PET-MAD, on a structure that it relaxed and DFT didn't predicts that the (001) surface of ErZrOs2 [P4/mmm] has a nitrogen adatom adsorption energy E_ad predicted by an ML potential on its own relaxed structure of -1.16 eV. r2SCAN+rVV10 predicts that ZnI2 [I-42d] has a V/N of 36.1 Å³/atom. PBEsol gives Cu substituting for Ag (3-fold site) in Ag5Pb2O6 [P-31m] (1 in 10) a cell length a of 5.882 Å, a unit cell dimension c of 6.387 Å, an average of the 3 shortest interatomic distances from the doping site of 1.954 Å and a per-atom volume change ΔV/V_0 of -1.662 %. r2SCAN+rVV10 gives LuLiCs2Br6 [Fm-3m] a ρ of 4.78 g/cm³, a formation energy ΔE_cp relative to the most competing phases of -18 meV per atom and a cohesive energy E_c of 3.74 eV/atom. PBEsol predicts that HfRh3 [Pm-3m] has an electron-phonon resistivity at 300 K of 11.5 μΩ cm. PBEsol with the coupling to phonons predicts that BiHgHf [P4/nmm] has a γ of 3.26 mJ/(mol K²). PBE predicts that FeMnVSi [F-43m] has a net magnetic moment μ of 0.00 μ_B/atom. r2SCAN+rVV10 predicts that KCsI2Cl2 [I4mm] has a ρ of 3.42 g/cm³, a formation energy ΔE_cp relative to the most competing phases of 43 meV per atom and a cohesive energy E_c of 2.71 eV/atom. PBEsol predicts that 3C-SiC [F-43m] (+5.4% shear strain between [001] and [110]) (remark: without LO-TO splitting) has a top zone-centre optical mode of 815 1/cm. In experiments on unstrained SiC (3C (zinc blende), F-43m), the highest zone-centre phonon is 797.5 cm⁻¹ (292 K, FTIR reflectance). r2SCAN+D3 gives Br [Pm-3m] a net magnetic moment μ of 0.00 μ_B/atom. SevenNet-0 (machine-learned potential) predicts that TiSiN2O [Cc] ([001] axis strained uniaxially by -1%) has a strain-induced change in total energy of 0.540 meV per atom and a uniaxial stress (tension positive) of -1.174 GPa. r2SCAN+D3(BJ) predicts that MoCaSr2O6 [I4/m] has a lowest q = 0 optical phonon frequency ν_opt (minus sign if imaginary) of -77.76 1/cm. PET-OMat-S (machine-learned potential) gives Ag2CdS2 [P-3m1] a V/N of 20.4 Å³/atom. GFN1-xTB (tight binding) predicts that anatase TiO2 [I41/amd] (at 1.5 GPa) (remark: without LO-TO splitting) has a top zone-centre optical mode of 544 1/cm. When TiO2 (anatase, I41/amd) at ambient pressure is measured, the highest zone-centre phonon is 639 cm⁻¹ (powder, Raman). r2SCAN+rVV10 gives K3In2Bi3 [Cmcm] a formation enthalpy of -0.43 eV/atom. LAK predicts that Pb3SnCs4Br12 [Im-3m] has a directional harmonic mean hole mass ⟨1/m_h*⟩⁻¹ of 0.182 m₀. PBE predicts that W2NbTa [F-43m] (at 12 gigapascals) has a calculated VBM–CBM gap of 0.00 eV. PBE+U predicts that LiNbO3-type PbNiO3 has a highest spin moment of any atom of 1.760 μB. r²SCAN predicts that GaSr3N3 [P6_3/m] has a net magnetic moment μ of 0.00 μ_B/atom. r2SCAN+rVV10 predicts that Al5NaGe [P4/nmm] has a calculated VBM–CBM gap of 0.00 eV. PBEsol gives PbSnCs2Cl6 [P4/mmm] (m/n superlattice, m = 2, n = 2) a V/N of 34.7 Å³/atom. r2SCAN+rVV10 gives BaSb2S4 [Imm2] a net magnetic moment μ of 0.00 μ_B/atom. WC gives the (10-10) surface plane of Mo2Nb [P-3m1] (slab thickness = 7.7 Å) a WF of 4.13 eV. DD-RSH-CAM with spin-orbit coupling predicts that Ruddlesden–Popper PbCs2I2Cl2 has a calculated VBM–CBM gap of 3.26 eV. In the lab, it shows an optical gap of 3.01 eV (diffuse reflectance).